LaHf$_{15}$N$_{8}$ [Imm2] by r2SCAN meta-GGA → formation energy -1.25 eV/atom
V$_{3}$B$_{4}$ [Immm] by r²SCAN, harmonic → ω$_{max}$ (r2SCAN) 926 cm^-1, r2SCAN frequency of the softest cell-doubling mode (imaginary shown as negative) 141 cm^-1, edge wavenumber ratio ν$_{high}$/ν$_{low}$ for the first gap in the r2SCAN lattice vibration spectrum (1 in the absence of a gap) 1.32, volumetric heat capacity at 298 K in the harmonic approximation (r2SCAN) 3.07 MJ/(m³·K)
YPt$_{2}$Al$_{3}$ [P6/mmm] by DFT-LDA → volume per atom 16.8 Å^3/atom
CsK$_{4}$ReO$_{6}$ [C2/m] by HSE06 hybrid DFT → calculated direct band gap 3.78 eV, calculated band gap in the presence of spin-orbit coupling 3.62 eV, calculated SOC-corrected minimum direct gap 3.72 eV
HfVSn [P4/nmm] by r2SCAN meta-GGA → average QTAIM charge of Hf 1.22 e, average QTAIM charge of V 0.50 e, average QTAIM charge of Sn -1.72 e
carbon dioxide [Pbcn], at 0.5 GPa by r²SCAN+D3(BJ) → volume per atom 13.2 Å^3/atom; vs experiment: CO2 (Pa-3) at ambient pressure: volume 14.82 Å³/atom (150 K, diffraction)
V$_{3}$W$_{4}$Cr [P4/mmm] by r2SCAN meta-GGA → g(E$_{F}$) 0.51 per eV per atom
CaHgBr$_{2}$ [R-3m] by PET-OMat-S (machine-learned potential) → G$_{VRH}$ 2.78 GPa, VRH Young's modulus 6.99 GPa, stiffness matrix element C11 20.38 GPa, stiffness matrix element C12 4.68 GPa, stiffness matrix element C13 1.16 GPa, stiffness matrix element C33 3.56 GPa